compound  symmetry  theory  result  measured
Cs2 F6 K1 Ru1  Fm-3m  r2SCAN  calculated Eg (direct) 0.80 eV  -
m-lithium metazirconate  -  HSE06  calculated Eg (direct) 5.60 eV; density 4.20 g/cm³; energy above the lowest-energy combination of other phases 9 meV per atom  smallest direct gap = 5.5 eV (powder, UV-vis diffuse reflectance), density = 4.15 g/cm³